Calculated properties

thorianite (ThO2), element: Th by PBEsol, harmonic → zero-point energy by PBEsol 56.4 meV per atom, vibrational entropy at 298 K by PBEsol 65.7 J/(mol K), harmonic heat capacity at 298 K by PBEsol 61.2 J/(mol K), mean frequency of Th's vibrations by PBEsol 135 cm⁻¹, root-mean-square displacement of Th along one axis at 298 K by PBEsol 0.053 Å [experiment: standard entropy = 65.22 J/(mol K) (298 K), heat capacity = 62.33 J/(mol K) (298 K)]
Pb(OH)2 in Fdd2, orthorhombic by PBEsol, harmonic → zero-point energy by PBEsol 143.7 meV per atom, vibrational entropy at 298 K by PBEsol 109.5 J/(mol K), harmonic heat capacity at 298 K by PBEsol 77.5 J/(mol K)